Computed values

r2SCAN predicts that α-NbPd<sub>3</sub> (temp. 600 K) has a force from third-order IFCs as % of that from second-order IFCs at classical thermal displacements of 22, a four-phonon share of heat-carrying phonon scattering in per cent of 24 and a percentage of κ<sub>lat</sub> carried by phonon coherences of 4.

r2SCANh gives trigonal CaZn<sub>2</sub>N<sub>2</sub> (P-3m1, trigonal) a theoretical band gap of 1.81 eV. Measurements on it find a band gap of 1.8 eV (trigonal P-3m1, powder, 300 K, diffuse reflectance).

r2SCAN predicts that LaP3O9·3H2O (P-6) has a pressure coefficient of the band gap dE_g/dP of 115 meV/GPa, a theoretical change in band gap per unit volumetric strain of -4.20 eV, a theoretical derivative of the smallest direct gap with respect to ln V of -4.21 eV and a bulk modulus of elasticity of 36.5 GPa.

Boltzmann equation in the hybrid HSE06, with Ta's mass set to 31 predicts that rhombohedral Li<sub>6</sub>TaSe<sub>4</sub>Br<sub>3</sub> (R3, rhombohedral) (temperature: 300, mass of: Ta, mass: 31.0) has a proportion of lattice thermal conductivity due to interband phonon tunnelling at 300 K (Boltzmann transport, HSE06, modified mass for one element) of 5.08 %, a proportion of heat-carrying phonon scattering due to 4-phonon interactions at 300 K (Peierls-Boltzmann equation, HSE06 hybrid functional, one element assigned a different mass) of 23.8 %, a median mean free path for heat conduction at 300 K from the phonon Boltzmann equation with HSE06 and a modified mass for one element of 59.0 nm, an a-axis phonon thermal conductivity κ<sub>ph</sub> at T = 300 K from HSE06 Boltzmann transport with one element's mass artificially changed of 2.86 W/m·K, a lattice thermal conductivity along the b axis at 300 K from the Boltzmann transport equation in HSE06 with the atomic mass of one element changed of 2.86 W/m·K and a c-axis κ<sub>L</sub> at 300 K (HSE06, phonon BTE, one element's mass modified) of 2.76 W/m·K.

TM gives tetragonal TaVMo<sub>2</sub>Mn<sub>2</sub>Ge<sub>2</sub> (P-4m2, tetragonal) (2/2 superlattice) (remark: doubtful) a net magnetic moment μ of 0.48 Bohr magnetons per atom.

r2SCAN gives the (013) surface of HfRhSi (Pnma) a workfunction of 4.29 eV.

HSE06 gives rhombohedral Sc<sub>4</sub>Sb<sub>3</sub>AsO<sub>12</sub> (R3m, rhombohedral) a mixing energy relative to ScAsO<sub>3</sub> and ScSbO<sub>3</sub> in the R3m structure of 2.179 meV/atom.

PBEsol+U gives trigonal Eu<sub>2</sub>H<sub>3</sub>I (P-3m1, trigonal) a maximum site-projected spin moment of 6.729 μ_B.

r2SCAN+U+rVV10 predicts that monoclinic Cu<sub>2</sub>PtF<sub>6</sub> (C2/c, monoclinic) has a 3d orbital population per Cu atom (occupied states) of 9.2, an occupied Cu 3d band center relative to the Fermi level of -4.60 eV, a 5d orbital population per Pt atom (occupied states) of 8.1, an occupied Pt 5d band center relative to the Fermi level of -3.72 eV, a 2p orbital population per F atom (occupied states) of 5.6 and an occupied F 2p band center relative to the Fermi level of -5.85 eV.

r2SCAN predicts that monoclinic Zr<sub>4</sub>NiCuP<sub>2</sub> (Pm, monoclinic) has a μ_0M_s of 0.047 T and a spin polarization at the Fermi level of 5 %.

r2SCAN gives hexagonal Na<sub>2</sub>LiAs (P6<sub>3</sub>/mmc, hexagonal) a theoretical band gap of 1.07 eV.

PBEsol predicts that trigonal Be<sub>6</sub>S<sub>5</sub>O (P31m, trigonal) (+1.6% equibiaxial strain in (0001)) has a lowest zone-center optical phonon frequency (negative if imaginary) of 171.2 cm-1, a mean clamped-ion dielectric constant of 5.303, a direction-averaged n(0) of 2.303 and an optical birefringence (extraordinary minus ordinary) of 0.021.

r2SCAN gives tetragonal ZrRh<sub>6</sub>Al (P4/mmm, tetragonal) (+2% biaxial strain in (001), no Poisson relaxation) a mean distance to the closest neighbouring atom of 2.720 Å, a d<sub>min</sub>(Rh–first shell) of 2.683 Å and a distance from Rh to its farthest first-shell neighbor of 2.916 Å.

r2SCAN gives tetragonal MgIr<sub>4</sub>Zn<sub>2</sub>Ge (P4/mmm, tetragonal) a bare Drude plasma energy of 6.58 eV, a minimum unscreened ħω_p over polarizations of 6.39 eV, a lowest plasmon excitation energy of 20.04 eV, a solar absorptance α<sub>s</sub> (opaque) of 41 %, a light transmittance τ<sub>v</sub> of a 10 nm layer of 29 % and a bandwidth of hyperbolic dispersion of 0.00 eV.

r2SCAN+U gives cubic magnesium ferrite (Fd-3m, cubic) (remark: without LO-TO splitting) a maximum zone-center phonon frequency (no LO-TO splitting) of 660 cm-1.

r2SCAN+rVV10 and r2SCAN gives Ag2InGaSe4 (I-4) a conduction-band Fröhlich electron–phonon coupling constant of 0.227, an e⁻ polaron binding energy of 5.5 meV, an electron polaron mass of 0.084 mₑ, a hole Fröhlich coupling constant of 0.517, a polaron binding energy for holes of 12 meV and an effective longitudinal optical phonon frequency of 24 meV.

SevenNet-0 (machine-learned potential) gives orthorhombic Cu<sub>2</sub>CdSiS<sub>4</sub> (Pmn2<sub>1</sub>, orthorhombic) (+0.75% strain applied along the [010] axis) an energy difference ΔE with respect to the unstrained lattice of 0.205 meV/atom and a uniaxial stress (+ tensile, − compressive) of 0.445 GPa.

r2SCAN gives orthorhombic Sr<sub>2</sub>InAlO<sub>5</sub> (Cmc2<sub>1</sub>, orthorhombic) a Pugh's ductility index (B/G) of 1.85, a longitudinal sound velocity of 5.15 km s⁻¹, a shear wave velocity of 2.89 km s⁻¹, an average elastic wave velocity v<sub>m</sub> of 3.21 km s⁻¹, a characteristic Debye temperature Θ of 399 K and a minimum lattice thermal conductivity κ<sub>min</sub> of 1.1 W/m·K.

r2SCAN+rVV10 gives RbAuBr2 (R-3m) a convex hull distance ΔE<sub>hull</sub> of 164 meV/atom, a cohesive energy of 2.84 eV per atom, a volumetric mass density of 3.84 g cm⁻³ and a SOC-corrected formation energy of -0.912 eV per atom.

MGGAC predicts that CaLaPd5As2 (P4/mmm) has a N(E) within ~0.4 eV of E<sub>F</sub> of 0.288 states/eV per atom.

r2SCAN predicts that PdIn6Ga2O8 (Fm-3m) has a Ga–O nearest-neighbor distance of 1.89 Å, an In–O nearest-neighbor distance of 2.27 Å and a Pd–In nearest-neighbor distance of 2.53 Å.

r2SCAN+rVV10 predicts that monoclinic Cs<sub>2</sub>SrPaSe<sub>4</sub> (P2/m, monoclinic) has a net magnetic moment μ of 0.00 Bohr magnetons per atom.

r2SCAN gives tetragonal LaMnGa<sub>6</sub> (P4/mmm, tetragonal) a shear modulus of 21.3 GPa, an elastic modulus (E) of 58.3 GPa, a negative ratio of transverse to axial strain of 0.37, a volumetric mass density of 6.70 g cm⁻³ and a bulk modulus of elasticity of 74.3 GPa.

LDA predicts that a neutral vacant zinc site (Va<sub>Zn</sub>) (site 5 of 8) in monoclinic Zn<sub>8</sub>S<sub>3</sub>Te<sub>5</sub> (Pm, monoclinic) (32-atom cell, μ<sub>i</sub> = μ<sub>i</sub>(pure element)) (remark: doubtful: it includes the strain energy of another functional's geometry) has a formation enthalpy of 2.15 eV.